DFT results

[TPSS] Ru2CaGe2 (I4/mmm, no. 139): calculated bandgap energy = 0.00 eV
[r2SCAN meta-GGA] hexagonal antiperovskite BiBa3N: calculated bandgap energy = 1.13 eV
[DD-r2SCANH with spin-orbit coupling] TaOI2 (C2/m): calculated bandgap energy = 1.97 eV
[r2SCAN meta-GGA] ordered Mg0.5Zn0.5O (P3m1, no. 156), P3m1 chemical order, 12% hetero-pairs: calculated bandgap energy = 1.67 eV; vs experimental value: Mg0.5Zn0.5O (alloy): band gap = 4.5 eV (film, metastable solid solution)
[r2SCAN meta-GGA] CuAu-ordered Ga2AsP (P-4m2): calculated bandgap energy = 1.53 eV; vs experimental value: Ga2AsP (alloy, F-43m): band gap = 2.0 eV (300 K)
[HSE06 hybrid DFT] Rb2NaBiF6 (Fm-3m): calculated bandgap energy = 6.36 eV
[r2SCAN+rVV10] CuLi2Br2Cl (Cmc21, no. 36): calculated bandgap energy = 2.12 eV
[LDA (VWN)] alpha-ZrSi: calculated bandgap energy = 0.00 eV; vs experimental value: band gap = 0 eV (B27, metallic, no gap)
[GGA-PBEsol] CuTi (P4/mmm, no. 123), keeping the TiAl lattice: calculated bandgap energy = 0.00 eV
[vdW-DF-cx] ZrSi2-type HfSi2: calculated bandgap energy = 0.00 eV; vs experimental value: band gap = 0 eV (metallic, no gap)
[r2SCAN meta-GGA] PdBeCuS3 (P42mc, no. 105): calculated bandgap energy = 0.00 eV
[GW (G0W0 from PBE)] rock-salt CsF (Fm-3m): calculated bandgap energy = 8.22 eV; vs experimental value: band gap = 10.0 eV
[HSE06 hybrid DFT] PbBaBr3Cl (Pmn21, no. 31): calculated bandgap energy = 4.25 eV
[r2SCAN meta-GGA] NiCaC (P42/mmc, no. 131): calculated bandgap energy = 0.00 eV
[DFT-LDA] layered RhLiO2: calculated bandgap energy = 1.38 eV
[GGA-PBE] fluorite-type SrCl2, -3% [111] uniaxial strain: calculated bandgap energy = 5.17 eV; vs experimental value: unstrained SrCl2 (Fm-3m): band gap = 7.5 eV